Computed values

formula, symmetry, method, result, lab value
cubic Sr₂HfSiO₆, Fm3̄m, r²SCAN, shear modulus 125 GPa; modulus of elasticity 312 GPa, -
orthorhombic Er₂GaSi, Pmc2₁, r²SCAN+rVV10, shear modulus 66 GPa; modulus of elasticity 159 GPa, -
In5Te6, C2/m, r²SCAN+rVV10, shear modulus 23 GPa; modulus of elasticity 59 GPa, -
cubic ZrV₂O₇, Pa3̄, r²SCAN, shear modulus 32.0 GPa; modulus of elasticity 84.3 GPa; Poisson's ratio (μ) 0.32; crystal density 2.86 g/cm3; incompressibility K 76.6 GPa; A^U 0.30, "density 3.0223 g/cm³ (cubic, ceramic, 300 K, XRD Rietveld refinement), bulk modulus 17 GPa (high-pressure synchrotron X-ray powder diffraction)"